With DFT-PBEsol, we obtain for InAl3P2As2 [R3m] (under biaxial strain of -1% in the (0001) plane) a volume of 22.5 A^3/atom.
With DFT-PBEsol, we obtain for KTlBa2Br6 [R3] a volume of 41.1 A^3/atom.
Calculations on V5Te4 [I4/m] (at 6 GPa) with PET-OMat-S (machine-learned potential) yield a volume of 18.9 A^3/atom.
With BEEF-vdW, we obtain for Cd4SnSe5 [Imm2] a volume of 32.3 A^3/atom.
In experiments on Cs2CdGe3Se8 (P212121), the volume is 31.10 Å³/atom (293 K, diffraction). With r²SCAN+D4, we obtain for Cs2CdGe3Se8 [P2_12_12_1] a volume of 31.8 A^3/atom.
With BLYP, we obtain for LiGdF4 [I41/a] a volume of 13.1 A^3/atom.
With r²SCAN+rVV10, we obtain for Ba8P5H [I-4] a volume of 32.5 A^3/atom.
Calculations on Sr2TiRuO6 [Fm-3m] with DFT (r2SCAN) yield a volume of 12.0 A^3/atom.
Calculations on TiCuGe [P4/nmm] with SevenNet-l3i5 (machine-learned potential) yield a volume of 14.9 A^3/atom.
With r²SCAN+rVV10, we obtain for Mn4CrTe8 [C2/m] a volume of 25.6 A^3/atom.
Calculations on SnPtTe4 [Imma] with DFT-PBEsol yield a volume of 30.3 A^3/atom.
With DFT (r2SCAN), we obtain for Y3AgIn2 [P4/mmm] a volume of 25.7 A^3/atom.
With PET-MAD-S 1.6 (machine-learned potential), we obtain for Ca3Cu2 [P-3m1] a volume of 26.6 A^3/atom.
Calculations on Cu2SiO3 [Cmcm] with hybrid DFT (HSE06) yield a volume of 20.9 A^3/atom.
With PET-MAD-S 1.6 (machine-learned potential), we obtain for Cs4InF5 [I4] a volume of 25.7 A^3/atom.
With r²SCAN+D3(BJ), we obtain for HfZr2PtSe8 [Pm] a volume of 24.2 A^3/atom.